Simulation summary

According to PET-OMAD-S+D3(BJ) (machine-learned potential), GaAl2P3 in Imm2 has a mean lattice thermal conductivity at 300 K of 37.30 W/(m K) and a mean lattice thermal conductivity at 300 K with a single isotope of each element of 38.04 W/(m K). According to PET-OMAD-S (machine-learned potential), c-BAs (+2.4% biaxial strain parallel to (111)) has a mean lattice thermal conductivity at 300 K of 746.3 W/(m K), a lattice thermal conductivity across the c axis at 300 K of 730.8 W/(m K), a lattice thermal conductivity along the c axis at 300 K of 777.5 W/(m K) and a mean lattice thermal conductivity at 300 K with a single isotope of each element of 819.3 W/(m K). Measurements on BAs (zincblende, F-43m) find a thermal conductivity of 1000 W/(m K) (single crystal, grown by CVT with NH4I). Measurements on unstrained BAs (F-43m) find a thermal conductivity of 1500 W/(m K) (295 K, nanosecond TDTR). Measurements on unstrained BAs (zincblende, F-43m) find a thermal conductivity of 1300 W/(m K) (single crystal, 298 K, nearly defect-free). At the PET-OMat-S (machine-learned potential) level, CaF2 in Fm-3m (under 2 GPa pressure) shows a mean lattice thermal conductivity at 300 K of 8.968 W/(m K) and a mean lattice thermal conductivity at 300 K with a single isotope of each element of 9.012 W/(m K). Experiment gives CaF2 (Fm-3m) at ambient pressure a thermal conductivity of 9.71 W/(m K) (298 K). At the PET-OMAD-S+D3(BJ) (machine-learned potential) level, ordered BeTe0.5Se0.5 in P-4m2 shows a mean lattice thermal conductivity at 300 K of 66.81 W/(m K), a lattice thermal conductivity across the c axis at 300 K of 72.17 W/(m K), a lattice thermal conductivity along the c axis at 300 K of 56.10 W/(m K) and a mean lattice thermal conductivity at 300 K with a single isotope of each element of 102.8 W/(m K). At the PET-MAD-S 1.6 (machine-learned potential) level, CdTe (under 2 GPa pressure) shows a mean lattice thermal conductivity at 300 K of 4.487 W/(m K) and a mean lattice thermal conductivity at 300 K with a single isotope of each element of 4.576 W/(m K). Experimentally, CdTe (F-43m) at ambient pressure has a thermal conductivity of 0.06 W/(cm K) (300 K). At the PET-OMat-S (machine-learned potential) level, In2ScN3 in P-3m1 (remark: doubtful) shows a mean lattice thermal conductivity at 300 K of 7.128 W/(m K), a lattice thermal conductivity across the c axis at 300 K of 7.338 W/(m K), a lattice thermal conductivity along the c axis at 300 K of 6.709 W/(m K) and a mean lattice thermal conductivity at 300 K with a single isotope of each element of 7.132 W/(m K). According to PET-MAD-S 1.6 (machine-learned potential), Mg2SiO4 in Fd-3m (under 2.5 GPa pressure) has a mean lattice thermal conductivity at 300 K of 35.27 W/(m K) and a mean lattice thermal conductivity at 300 K with a single isotope of each element of 36.43 W/(m K). Measurements on Mg2SiO4 (forsterite, Pnma) at ambient pressure find a thermal conductivity of 3 W/(m K) (ceramic, 298 K). At the PET-OMat-S (machine-learned potential) level, KTaO3 in Pm-3m (under 5 GPa pressure) shows a mean lattice thermal conductivity at 300 K of 16.56 W/(m K) and a mean lattice thermal conductivity at 300 K with a single isotope of each element of 16.67 W/(m K). Measurements on KTaO3 (Pm-3m) at ambient pressure find a thermal conductivity of 13.1 W/(m K) (300 K). At the PBEsol level, calcite-type CdCO3 shows a mean lattice thermal conductivity at 300 K of 4.362 W/(m K), a lattice thermal conductivity across the c axis at 300 K of 4.511 W/(m K), a lattice thermal conductivity along the c axis at 300 K of 4.063 W/(m K) and a mean lattice thermal conductivity at 300 K with a single isotope of each element of 4.402 W/(m K). At the PET-OMat-S (machine-learned potential) level, beta-cristobalite SiO2 in I-42d shows a mean lattice thermal conductivity at 300 K of 12.96 W/(m K), a lattice thermal conductivity across the c axis at 300 K of 13.53 W/(m K), a lattice thermal conductivity along the c axis at 300 K of 11.83 W/(m K) and a mean lattice thermal conductivity at 300 K with a single isotope of each element of 12.98 W/(m K). Experiment gives SiO2 (amorphous, vitreous silica) a thermal conductivity of 1.4 W/(m K) (298 K). Experiment gives SiO2 (quartz, P3121) a thermal conductivity of 13 W/(m K) (single crystal, along c, approximate value). Experiment gives SiO2 (α-quartz, P3121) a thermal conductivity of 6.5 W/(m K) (single crystal, in the basal plane). According to PET-OMat-S (machine-learned potential), Rb2PtC2 in P-3m1 has a mean lattice thermal conductivity at 300 K of 5.567 W/(m K), a lattice thermal conductivity across the c axis at 300 K of 1.214 W/(m K), a lattice thermal conductivity along the c axis at 300 K of 14.27 W/(m K) and a mean lattice thermal conductivity at 300 K with a single isotope of each element of 5.617 W/(m K). According to PET-OMat-S (machine-learned potential), antifluorite Li2S in Fm-3m has a mean lattice thermal conductivity at 300 K of 11.45 W/(m K) and a mean lattice thermal conductivity at 300 K with a single isotope of each element of 11.91 W/(m K).